Within revPBE+D3, Cu2O(SO4) (C2/m) (remark: in its own antiferromagnetic order) is found to have a net moment of 0.0 μB per atom. In the lab, CuS0.5O2.5 (alloy, C2/m) shows a saturation moment per atom of 0.0575 μB (along b, 1.5 K, neutron diffraction).
Within DFT (r2SCAN), Eu2As6O11 (#1) is found to have an electrons per atom (filled shells, Eu 5d) of 0.7, a band centre from the valence band top (filled shells, Eu 5d) of -6.37 eV, an electrons per atom (filled shells, Eu 4f) of 6.9, a band centre from the valence band top (filled shells, Eu 4f) of -0.19 eV, an electrons per atom (filled shells, As 4s) of 1.3 and a band centre from the valence band top (filled shells, As 4s) of -10.56 eV.
Within DFT (r2SCAN), CsCu2NbO4 (#140) is found to have an energy of formation of -1.8 eV per atom.
K2SrSnCl6 (#146) was studied in r²SCAN+rVV10, where its mean Bader basin volume (K) equals 21.7 Å³, its mean Bader basin volume (Sr) equals 18.9 Å³, its mean Bader basin volume (Sn) equals 22.7 Å³ and its mean Bader basin volume (Cl) equals 36.9 Å³.
Within DFT (r2SCAN), SrCa(CO3)2 (#26) is found to have a strongest infrared line of 1372 cm-1, a strongest infrared line's intensity of 2464 km/mol, a total infrared intensity of 7116 km/mol and a highest polar longitudinal frequency of 1610 cm-1.
CaPt2Si2 (#139) was studied in DFT (r2SCAN), where its states at Fermi level with spin-orbit coupling equals 0.48 per eV per atom and its cohesive energy with spin-orbit coupling equals 5.28 eV/atom.
AgPd2O3 (#164) was studied in r²SCAN shifted to the HSE06 gap, where its refractive index at 589 nm (across c) equals 4.97 and its refractive index at 589 nm (along c) equals 3.67.
Within r²SCAN+rVV10, Ba2CuAgSb2 (P-6m2) is found to have an elastic constant (C11) of 106 GPa, an elastic constant (C12) of 34.8 GPa, an elastic constant (C13) of 25.7 GPa, an elastic constant (C33) of 64.9 GPa and an elastic constant (C44) of 30.1 GPa.
Cu2Al2Te3S (#5) was studied in r²SCAN and r²SCAN+rVV10, where its largest Pockels coefficient equals 2.25 pm/V, its largest n3r equals 51.6 pm/V and its largest n3r over the permittivity along the field equals 5.17 pm/V.
a (100)-oriented B2 HoHg surface (terminated by a half layer of Hg over Ho) was studied in DFT (r2SCAN), where its outer atoms move out from slab middle (Hg) equals -0.13 Å.
Electrons in the conduction band of AgAuCl4 (silver tetrachloroaurate) (#15) was studied in r²SCAN + spin-orbit coupling (remark: The undoped crystal's own electrons and holes change the coefficient by 10 μV/K or more up to 10¹⁸ per cm³ at 600 K and up to 10¹⁹ at 900 K, and the second set's often at heavier doping and lower temperature too. Those values hang on the gap, and on giving electrons and holes the same relaxation time. r2SCAN usually makes a gap too narrow. HSE06 gives these bands a gap of 1.83 eV), where its Seebeck coefficient at 900 K (doping 1e+18 per cm³) equals -248 μV/K, its Seebeck coefficient at 900 K (doping 1e+19 per cm³) equals -401 μV/K, its Seebeck coefficient at 900 K (doping 1e+20 per cm³) equals -287 μV/K and its Seebeck coefficient at 900 K (doping 1e+21 per cm³) equals -111 μV/K.
NaCo2Al9 (#191) was studied in DFT (r2SCAN), where its net moment equals 0.0 μB per atom.
Ti vacancy in TiSnO4 (Cm) (site 2a at 0 0 0) was studied in r²SCAN with HSE06 band edges, where its unpaired electrons (charge -4) equals 0.00.
Within DFT (r2SCAN), LaYS3 (lanthanum yttrium sulfide) (#62) is found to have an energy above hull of 8 meV/atom, a cohesive energy of 5.85 eV/atom and a density of 4.58 g/cm³.
Within r²SCAN+rVV10, a (100)-oriented ZrSe2S surface (#11) (terminated by Se over Zr) is found to have an outer atoms move out from slab middle (Se) of 0.05 Å.
Within DFT (r2SCAN), Ta6AlSi (#200) is found to have an absorption of a small sphere in water (400 to 700 nm) of 12 μm²/μm³ and an absorption of a small sphere in water (700 to 1350 nm) of 4.7 μm²/μm³.
Electrons in the conduction band of ordered InAs0.75P0.25 (#25) was studied in r²SCAN + spin-orbit coupling (remark: The undoped crystal's own electrons and holes change the coefficient by 10 μV/K or more up to 10¹⁸ per cm³ at 900 K, and the second set's often at heavier doping and lower temperature too. Those values hang on the gap, and on giving electrons and holes the same relaxation time. r2SCAN usually makes a gap too narrow. HSE06 gives these bands a gap of 0.59 eV), where its Seebeck coefficient at 300 K (doping 1e+19 per cm³) equals -35 μV/K.
Within r²SCAN+U, Ba2FeTiO6 (#156) is found to have an electrons per atom (filled shells, O 2p) of 5.1 and a band centre from the Fermi level (filled shells, O 2p) of -2.64 eV.
A vanadium-for-Mg substitution in Mg2In2Se5 (#164) was studied in r²SCAN+rVV10 with HSE06 band edges, where its zero phonon line (hole capture at charge 0) equals 1.02 eV, its relaxation energy (hole capture at charge 0) equals 0.31 eV, its mean phonon energy (hole capture at charge 0) equals 26 meV, its lower bound on the Huang Rhys factor (hole capture at charge 0) equals 11.9, its classical barrier to nonradiative capture (hole capture at charge 0) equals 0.41 eV and its emission peak if radiative (hole capture at charge 0) equals 0.71 eV.
K3ReCl2F6 (#12) was studied in hybrid DFT (HSE06), where its computed least direct gap equals 1.99 eV.
Within hybrid DFT (HSE06), the S 2p3/2 core level of Zr2CS MAX phase (P63/mmc) is found to have a binding energy from the Fermi level of 162.58 eV.
Within DFT (r2SCAN), a (111)-oriented AuCu3-type ScPd3 surface (terminated by ScPd3 over ScPd3) is found to have an outer atoms move out from slab middle (Sc) of -0.13 Å and an outer atoms move out from slab middle (Pd) of -0.02 Å.
Within DFT (r2SCAN), ScCdGaAl (Pmmm) is found to have a density of states within about 0.2 eV of the Fermi level of 0.301 states/eV per atom and a mean Fermi velocity of 8.096 10⁵ m/s.
Cs3AcU2S9 (#164) was studied in r²SCAN + spin-orbit coupling, where its valence spin splitting equals 0.00 meV, its valence spin splitting coefficient α equals 0.00 eV Å, its conduction spin splitting equals 0.00 meV and its conduction spin splitting coefficient α equals 0.00 eV Å.